Calculated properties

Formula, Space group, System, Method, Remark, Result, lab value
NaBiWMoO8, #82, -, HSE06, -, calculated bandgap energy 4.02 eV, "NaBiWMoO8 (alloy, I41/a): band gap 3.24 eV (optical absorption)"
SrCaLaCu2ZnSi3(10-1) surface, #12, -, r²SCAN, -, surface energy per unit area 1.00 J m⁻², -
C22H36N6NiO2S4, #2, -, r2SCAN+rVV10, -, average Bader charge of N -1.32 e; average Bader charge of H 0.07 e; average Bader charge of Ni 0.54 e; average Bader charge of C 0.36 e; average Bader charge of O -1.25 e; average Bader charge of S -0.10 e, -
V3MnAl2, #99, -, r²SCAN, -, average Bader charge of V 0.17 e; average Bader charge of Mn -0.62 e; average Bader charge of Al 0.06 e, -
cubic BP (110) covered by orthorhombic SrRuO3 (100), -, -, r2SCAN+rVV10, this method failed a lab check: work of separation, work per unit area to separate the interface into two free surfaces 2.61 J m⁻², -
Ba2MnSnO6, Fm-3m, -, HSE06, -, maximum absolute site-projected moment within Mn spheres 2.67 μB, -
AuAsTe, #2, -, r2SCAN+rVV10, -, Au–As nearest-neighbor distance 2.51 angstrom; As–Te nearest-neighbor distance 2.66 angstrom, -
Li2CrVO4, #12, at T = 600 K, r2SCAN+U, -, κL along a in a single 100 nm grain 2.6 W/m·K; grain-interior phonon thermal conductivity parallel to b at 100 nm grain size 5.8 W/m·K; intragrain lattice thermal conductivity along c for a grain size of 100 nm 4.9 W/m·K, -